r2SCAN meta-GGA run on CsK3H4 in I4/mmm finished: static dielectric constant = 10.9
r2SCAN meta-GGA run on Ca2Ga2O5 in Ima2, no. 46 finished: static dielectric constant = 13.5
r2SCAN meta-GGA run on MgO2Sr in Pnma, no. 62 finished: static dielectric constant = 11.6
r2SCAN and HSE06 run on Gd2O4Zn in C2/m, no. 12 finished: static dielectric constant = 19.3
r2SCAN+U and HSE06 run on MgV2O2F6 in P1 finished: static dielectric constant = 6.3
DFT (PBEsol) run on CsAgF2 in R-3m, on the lattice of RbAgF2 finished: static dielectric constant = 4.0
r2SCAN and HSE06 run on spinel cadmium chromium selenide finished: static dielectric constant = 11.3; vs lab value: static permittivity 10.28 (spinel, 300 K)
r2SCAN meta-GGA run on BaGe2O7Zr in C2, no. 5 finished: static dielectric constant = 13.7
r2SCAN and r2SCAN+rVV10 run on AlCu2GaTe4 in I-42m, no. 121 finished: static dielectric constant = 11.9
r2SCAN and r2SCAN+rVV10 run on C14H20Cl2N2Na2O7S2 in C2, no. 5 finished: static dielectric constant = 3.9
DFT (PBEsol) run on Cl6IrNaRb2 in I4/m, no. 87 finished: static dielectric constant = 7.1
r2SCAN and r2SCAN+rVV10 run on AgIn5Se4Te4 in P-42m, no. 111 finished: static dielectric constant = 12.2
HSEsol run on double perovskite AlCa2NbO6 finished: static dielectric constant = 22.5; vs lab value: static permittivity 30 (dielectric resonator)
r2SCAN meta-GGA run on AgORb5STe in P4mm, no. 99 finished: static dielectric constant = 7.7
r2SCAN meta-GGA run on Al2GeO4 in Ama2 finished: static dielectric constant = 7.5
r2SCAN and r2SCAN+rVV10 run on GeSe2 in Fdd2 finished: static dielectric constant = 8.3